Computed values

Q: What does DFT-HSE06 give for Ba3PdTe2O9 in P-3m1?
A: The calculated energy band gap is 0.37 eV.

Task: estimate the DFT-r2SCAN result for Zr4Rh7Ga6 in Im-3m.
Answer: calculated energy band gap 0.00 eV

Task: estimate the DFT-HSE06 result for CuInZrTe2S in Cmcm.
Answer: calculated energy band gap 0.38 eV

Q: What does HSEsol give for Nb4MoC2N3 in P-6m2?
A: The calculated energy band gap is 0.00 eV.

Q: What does r2SCAN+rVV10 give for ScTe2 in P-3m1?
A: The calculated energy band gap is 0.00 eV.

Task: estimate the DFT-HSE06 result for Rb2Cu2NiCl6 in P-1.
Answer: calculated energy band gap 3.09 eV

Task: estimate the r2SCAN+U result for CaCoO3 in P-1.
Answer: calculated energy band gap 1.69 eV

Q: What does DFT-HSE06 give for LiCuGa2Se2S2 in C2?
A: The calculated energy band gap is 2.01 eV.

Q: What does r2SCANh give for AsS3F in Pc (on the lattice of PS3F)?
A: The calculated energy band gap is 2.50 eV.

Task: estimate the DFT-r2SCAN result for Mg4Zr12N15 in Im-3m (no spin).
Answer: calculated energy band gap 0.00 eV

Q: What does DFT-HSE06 give for TiPtIn in P6_3/mmc?
A: The calculated energy band gap is 0.00 eV.

Q: What does DFT-HSE06 give for Sr3LaRuZnO8 in Amm2 (+1.6% biaxial strain in the (100) plane)?
A: The calculated energy band gap is 2.46 eV.

Task: estimate the HSEsol result for Cs2Li3At5(010) surface in C2/m (9.6 Å film).
Answer: calculated energy band gap 3.85 eV

Task: estimate the QSGW result for alpha-strontium metatantalate (on the r2SCAN structure).
Answer: calculated energy band gap 6.49 eV
In the lab, it shows a band gap of 4.4 eV (powder, diffuse-reflection absorption spectroscopy).

Task: estimate the DFT-r2SCAN result for Rb2Nd(NO3)5·4H2O in Cc (remark: 4f levels left out).
Answer: calculated energy band gap 4.14 eV

Task: estimate the HSE06+D3 result for CdBeTe2 in I-42d.
Answer: calculated energy band gap 2.64 eV